{"compound": "orthorhombic TiAu₅Zn₄", "space_group": "Pmmm, orthorhombic", "method": "r²SCAN", "average Bader volume of Ti [Å³]": 10.6, "average Bader volume of Au [Å³]": 20.6, "average Bader volume of Zn [Å³]": 11.4}
{"compound": "monoclinic Ba₂CdBr₆", "space_group": "P2₁/c, monoclinic", "method": "r2SCAN+rVV10", "electron effective mass along b [mₑ]": 0.52, "me* (5° from [001]) [mₑ]": 0.54, "electron effective mass at 5° from the normal to the bc plane [mₑ]": 0.66}
{"compound": "monoclinic Na₂ScCrO₄", "space_group": "P2/m, monoclinic", "method": "MACE-MPA-0 (machine-learned potential)", "frequency of the lowest Γ-point optical mode (negative values denote imaginary frequencies) [cm-1]": 161.8}
{"compound": "rhombohedral Zn₂InSbO₆", "space_group": "R3, rhombohedral", "method": "r²SCAN", "magnitude of the Sb quadrupole coupling constant [MHz]": 7.31, "highest Sb NQR frequency [MHz]": 2.19}
{"compound": "tetragonal YPdAuAg", "space_group": "I4̄m2, tetragonal", "system": "neutral vacancy on the Y sublattice, 32-atom cell", "method": "r²SCAN", "mean density of states in a window of roughly ±0.4 eV centred on EF [states/eV per atom]": 0.411}
{"compound": "tetragonal LaHfPt₂Al", "space_group": "I4̄m2, tetragonal", "method": "r²SCAN", "bare Drude plasma energy [eV]": 3.42, "unscreened plasma energy (minimum over polarisation directions) [eV]": 1.98, "energy of the lowest plasmon mode [eV]": 14.00, "negative of the ratio of the real to the imaginary part of the permittivity at 633 nm": 0.34, "solar absorptivity of the opaque material [%]": 44, "luminous transmittance of a 10 nm thick film [%]": 32}
{"compound": "a-Si₀.₆₂Ca₀.₂₉Zr₀.₀₉O₁.₇₁", "method": "r2SCAN+rVV10", "remark": "a learned potential made the glass", "specific mass [g/cc]": 2.79}
{"compound": "orthorhombic KNiAlF₆", "space_group": "Imma, orthorhombic", "method": "r2SCAN+U", "modulus of elasticity in shear [GPa]": 37, "elastic modulus [GPa]": 92}
{"compound": "a-Se₀.₆₃Ge₀.₃₇", "method": "r2SCAN+rVV10", "remark": "a learned potential made the glass", "gravimetric density [g/cc]": 4.328, "Young's modulus E [GPa]": 19.196, "mean coordination": 2.710, "mean bond distance [Å]": 2.393, "formation energy per atom [eV/atom]": -0.192}
{"compound": "MgSc2Ru", "space_group": "P4/mmm", "method": "HSE06", "mean density of states in a window of roughly ±0.2 eV centred on EF [states/eV per atom]": 0.285, "average vF [10⁵ m/s]": 5.057}
{"compound": "rhombohedral Rh (rhodium)", "space_group": "R3̄m, rhombohedral", "method": "GGA-PBEsol", "average volume per atom [Å³ per atom]": 14, "lab value": "Rh (Fm-3m): volume = 13.75 Å³/atom (diffraction)"}
{"compound": "hexagonal LaYH₂Cl₄", "space_group": "P6̄m2, hexagonal", "method": "r2SCAN+rVV10", "effective hole mass parallel to the ab plane [mₑ]": 3.3}
{"compound": "monoclinic Cs₂KLa₃Te₆", "space_group": "C2/m, monoclinic", "method": "PET-MAD-S 1.6 (machine-learned potential)", "ΔHf [eV/atom]": -1.8}
{"compound": "hexagonal Mg₃RhPt₂In₃", "space_group": "P6̄2m, hexagonal", "method": "r²SCAN", "remark": "metallic, and in good metals electrons carry most of the heat", "B/G": 3.66, "longitudinal sound velocity [km s⁻¹]": 3.50, "transverse elastic wave velocity vt [km s⁻¹]": 1.57, "mean sound velocity vm [km s⁻¹]": 1.77, "Debye temperature θD [K]": 199, "minimal lattice thermal conductivity (k_min) [W/m-K]": 0.53}
{"compound": "junction between indium antimonide and Mg₀.₅₆₂₅Hg₀.₄₃₇₅Te on a (110) InSb substrate", "method": "HSE06 with spin–orbit coupling", "valence band offset Ev(first layer) − Ev(second layer) [eV]": 0.797, "theoretical energy gap of the first layer [eV]": 0.077, "theoretical energy gap of the second layer [eV]": 1.295}
{"compound": "monoclinic BaScBi₂", "space_group": "C2/m, monoclinic", "method": "r2SCAN+rVV10", "C46 [GPa]": 4.8}
{"compound": "orthorhombic BaHgSnS₄", "space_group": "Pnn2, orthorhombic", "method": "r2SCAN+rVV10", "Ba 5p electron count per atom (filled states)": 6.0, "centroid of the occupied Ba 5p PDOS (E_VBM = 0) [eV]": -11.82, "Hg 5d electron count per atom (filled states)": 9.9, "centroid of the occupied Hg 5d PDOS (E_VBM = 0) [eV]": -6.15, "Sn 5s electron count per atom (filled states)": 1.2, "centroid of the occupied Sn 5s PDOS (E_VBM = 0) [eV]": -8.14}
{"compound": "Ta₀.₇₆Co₀.₁₃W₀.₁₁ metallic glass", "method": "r²SCAN", "remark": "a learned potential made the glass", "cv (harmonic, 100 K) [kJ/(kg K)]": 0.111, "cv (harmonic, 150 K) [kJ/(kg K)]": 0.131, "cv (harmonic, 200 K) [kJ/(kg K)]": 0.139, "cv (harmonic, 250 K) [kJ/(kg K)]": 0.143, "cv (harmonic, 300 K) [kJ/(kg K)]": 0.145, "cv (harmonic, 400 K) [kJ/(kg K)]": 0.148}
{"compound": "trigonal TlErSnCl₆", "space_group": "P312, trigonal", "method": "r2SCAN+rVV10", "average volume per atom [Å³ per atom]": 32}
{"compound": "Ag3Cr(NH3)6(CN)6·2H2O", "space_group": "P-1", "method": "r2SCAN+rVV10", "bulk modulus B0 [GPa]": 20}
{"compound": "cubic LiH (lithium hydride)", "space_group": "F4̄3m, cubic", "method": "r2SCAN+rVV10", "modulus of elasticity in shear [GPa]": 17, "elastic modulus [GPa]": 42, "lab value": "LiH (Fm-3m): shear modulus = 36 GPa (isotropic average of measured elastic constants), Young's modulus = 79.3 GPa (polycrystal, 298 K, 7Li isotope, Voigt average of single-crystal constants, ultrasound)"}
{"compound": "orthorhombic TlAlSiO₄", "space_group": "Pnma, orthorhombic", "system": "valence-band holes", "method": "r2SCAN with spin–orbit coupling", "Seebeck coefficient S at T = 900 K and doping concentration 1e+18 cm⁻³ [μV/K]": 848, "Seebeck coefficient S at T = 900 K and doping concentration 1e+19 cm⁻³ [μV/K]": 650, "Seebeck coefficient S at T = 900 K and doping concentration 1e+20 cm⁻³ [μV/K]": 451, "Seebeck coefficient S at T = 900 K and doping concentration 1e+21 cm⁻³ [μV/K]": 252}
{"compound": "La2Te", "space_group": "I4/mmm", "system": "(103) surface, ending in La over Te", "method": "r2SCAN+rVV10", "vacuum work function [eV]": 3.2}
{"compound": "rhombohedral CdGa₄As₄Se", "space_group": "R3m, rhombohedral", "system": "valence-band holes", "method": "r2SCAN with spin–orbit coupling", "remark": "The undoped crystal's own electrons and holes change the coefficient by 10 μV/K or more up to 10¹⁸ per cm³ at 900 K, and the second set's often at heavier doping and lower temperature too. Those values hang on the gap, and on giving electrons and holes the same relaxation time. r2SCAN usually makes a gap too narrow. HSE06 gives these bands a gap of 1.04 eV", "maximum S²σ/τ at 300 K for abs(S) ≥ 100 μV/K [×10¹⁰ W/(m K² s)]": 2.9}
{"compound": "LaCu(SO4)2", "space_group": "P-3m1", "method": "r²SCAN", "energy above hull (E_hull) [meV atom⁻¹]": 87, "cohesion energy [eV/atom]": 4.91, "volumetric mass density [g/cc]": 4.01}
{"compound": "trigonal Ga₂Al₄O₉", "space_group": "P3̄c1, trigonal", "method": "the study of doping limits (r2SCAN, against HSE06's band edges)", "n-type pinning energy below the CBM [eV]": 1.42, "p-type pinning energy relative to the VBM [eV]": 1.05}
{"compound": "rhombohedral LaPdPtAl", "space_group": "R3m, rhombohedral", "method": "r²SCAN", "density of states at the Fermi energy [per eV per atom]": 0.55}
{"compound": "hexagonal Ge₃Sb₂O₉", "space_group": "P6₃/m, hexagonal", "method": "GW (G₀W₀@r2SCAN)", "theoretical direct band gap [eV]": 5.87, "quasiparticle weight at the valence band maximum": 0.79, "spectral weight of the quasiparticle peak at the CBM": 0.83, "theoretical fundamental gap including spin–orbit effects [eV]": 5.53, "theoretical minimum direct band gap with spin-orbit coupling [eV]": 5.85}
{"compound": "monoclinic SrMgP₃O₂N₅", "space_group": "P2₁/c, monoclinic", "system": "N antisite on the O site, site 4e at 0.21 0.09 0.13", "method": "r2SCAN with HSE06 band edges", "zero-phonon line for electron capture in charge state 0 [eV]": 4.51, "relaxation energy for electron capture in charge state 0 [eV]": 1.09, "average phonon energy for electron capture in charge state 0 [meV]": 82, "HR factor S, lower limit (e⁻ capture, charge state 0)": 13.3, "classical electron capture barrier ΔEb (initial charge 0) [eV]": 2.68, "peak emission energy Eem for electron capture at charge 0 (if radiative) [eV]": 3.42}
{"compound": "monoclinic Ni₆CuZn₂", "space_group": "C2/m, monoclinic", "method": "r²SCAN", "density of states at the Fermi energy [per eV per atom]": 0.71}
{"compound": "CsAgAuTaTe4", "space_group": "Ama2", "system": "temperature: 300", "method": "Boltzmann equation in the hybrid HSE06", "mode-averaged relative phonon linewidth ⟨Γ/ω⟩ (HSE06 + BTE, 300 K) [%]": 13.20}
{"compound": "Sr3PuO6", "space_group": "R-3", "method": "r²SCAN", "remark": "the magnetic order is undecided", "maximum atomic magnetic moment μ_max [μB]": 2.08, "μ0M [T]": 0.13, "energy advantage of parallel spin alignment over the best alternative arrangement [meV per magnetic atom]": 0.0}